Computed values

r²SCAN+rVV10 with HSE06 band edges predicts that the hydrogen interstitial in Bi3O2S3 (I4/mmm, No. 139) (under the most favorable growth conditions for the defect) has a formation energy (charge +1, Fermi level at VBM) of 0.39 eV, a formation energy (charge 0, Fermi level at VBM) of 1.23 eV and a formation energy (charge -1, Fermi level at VBM) of 2.74 eV. hybrid DFT (HSE06) predicts that SrIn14TcO24 (P-1) has a theoretical bandgap of 2.18 eV. DFT (r2SCAN) gives iridium dinitride (P21/c, No. 14) an average volume per atom of 9.2 A^3/atom. DFT (r2SCAN) predicts that Ni2UP2 (I4/mmm, No. 139) has a L* value of 77, a CIE a* of 1, a b* (CIELAB color) of 10 and a CIELAB chroma C* of 10. TASK gives indium(II) sulfide (Pnnm, No. 58) (-1.5% strain applied along the [100] axis) an electron effective mass m* of 0.48 m_e. When unstrained InS (orthorhombic, Pnnm) is measured, the electron mass is 0.4 m_e. r²SCAN + spin-orbit coupling predicts that negative charge carriers (e⁻) in K2ZrI6O18 (R-3, No. 148) has a thermoelectric power at 900 K and a carrier density of 1e+18 cm⁻³ of -765 μV K⁻¹, a thermoelectric power at 900 K and a carrier density of 1e+19 cm⁻³ of -566 μV K⁻¹, a thermoelectric power at 900 K and a carrier density of 1e+20 cm⁻³ of -368 μV K⁻¹ and a thermoelectric power at 900 K and a carrier density of 1e+21 cm⁻³ of -169 μV K⁻¹. r²SCAN+rVV10 predicts that amorphous Hf58Si24La18 oxide (remark: a learned potential made the glass; this method failed its lab check; its conductivities tend to be low) has a κ at room temperature in the Allen-Feldman model of 0.695 W/(m·K) and a thermal diffusivity D at room temperature of 0.303 mm²/s. DFT (r2SCAN) predicts that Nb4N5 (I4/m, No. 87) (-0.75% strain applied along the [100] axis) has a lowest zone-center optical phonon frequency (negative if imaginary) of 130.8 cm⁻¹. DFT (r2SCAN) gives scandium orthovanadate (P21/c, No. 14) an electron density-of-states effective mass of 2.0 m_e, a N_C (300 K) of 7.2e+19 per cm³, an energy separation to the next conduction band of 0.29 eV, a hole eff. mass of 2.3 m_e, a m*_DOS,h of 4.6 m_e and a valence-band effective DOS at room temperature of 2.5e+20 per cm³. DFT (r2SCAN) gives the (20-1) Ti2Si2O7 surface (C2/m, No. 12) a surface energy of 1.10 J m-2. hybrid DFT (HSE06) predicts that HfTeH2 (R3m) (remark: without LO-TO splitting) has a maximum zone-center phonon frequency (no LO-TO splitting) of 1299 cm⁻¹. r²SCAN + spin-orbit coupling predicts that Sn4Co4Sr3 (I-43m, No. 217) has a magnetic anisotropy constant K of -0.15 MJ/m³, a magnetocrystalline anisotropy (MCA) of -0.060 meV per magnetic atom and a spin magnetization of 0.15 T. r²SCAN shifted to the HSE06 gap predicts that CuHgSe2O6 (P21/c, No. 14) has a static index of refraction (electronic only) of 1.92, an electronic dielectric constant of 3.67, a 589 nm refractive index of 1.96, a zero-frequency electronic birefringence Δn(0) of 0.102, a refractive-index anisotropy at 589 nm of 0.112 and an Abbe number (ν_d) of 29. DFT-PBEsol predicts that HfRuIrIn (F-43m) has an electronic DOS in a window of about ±0.2 eV centered on the Fermi energy of 0.121 states/eV per atom. AM05 predicts that alpha-tricadmium diarsenide (I41/acd, No. 142) has an enthalpy of formation of -0.06 eV per atom. In the lab, it shows a formation enthalpy of -42 kJ/mol (by solution calorimetry). DFT (r2SCAN) gives Ga4In2As3Sb3 (P3m1, No. 156) a lowest zone-center optical phonon frequency (negative if imaginary) of 28.94 cm⁻¹. DFT (r2SCAN) predicts that ThCe2Li3Se6 (C2/m, No. 12) has a shortest Li–Se bond length of 2.84 Å, a shortest Th–Se bond length of 2.93 Å and a shortest Ce–Se bond length of 2.99 Å. hybrid DFT (HSE06) predicts that interstitial Fe in 2H-WSe2 (P63/mmc) has a charge-state transition level (+/2+) referenced to the VBM of 0.05 eV, a charge-state transition level (+/2+) under the CBM of 1.47 eV, a charge-state transition level (0/+) referenced to the VBM of 1.45 eV and a charge-state transition level (0/+) under the CBM of 0.07 eV. r²SCAN shifted to the HSE06 gap predicts that Rh2Sr3O9 (R-3c, No. 167) has a theoretical absorption onset relative to the band gap of 0.02 eV, a direct optical absorption onset E_onset at 10 μm⁻¹ of 2.20 eV, a direct contribution to the absorption coefficient at 589 nm of 2.1 per μm and an ideal solar cell efficiency for a 0.5 μm thick absorber with direct absorption only of 20.4 %. DFT-PBEsol predicts that zinc germanium diphosphide (P-4m2, No. 115) (+3% biaxial (001) strain at constant perpendicular cell length) has a strain energy of 17.99 meV atom⁻¹ and an average of the two in-plane principal stresses (tension taken as positive) of 4.960 GPa. DFT (r2SCAN) gives BeZn3Te4 (P-43m, No. 215) a highest principal lattice thermal conductivity (LTC) at room temperature from an r2SCAN phonon BTE calculation of 15.30 W/(m·K). DFT (r2SCAN) predicts that Ti8Ga4CN3 (P-3m1) has a worst-axis resistivity scaling figure of merit ρ_0 × λ of 31.1 ×10⁻¹⁶ Ω m². r²SCAN shifted to the HSE06 gap predicts that PtK2Cl4F2 (I4/mmm, No. 139) has a static index of refraction (electronic only) of 1.78, an electronic dielectric constant of 3.18, a 589 nm refractive index of 1.83, a zero-frequency electronic birefringence Δn(0) of 0.188, a refractive-index anisotropy at 589 nm of 0.222 and an Abbe number (ν_d) of 23. DFT (r2SCAN) gives CrW (Pm-3m, No. 221) a L* value of 81, a CIE a* of -1, a b* (CIELAB color) of -1 and a CIELAB chroma C* of 1.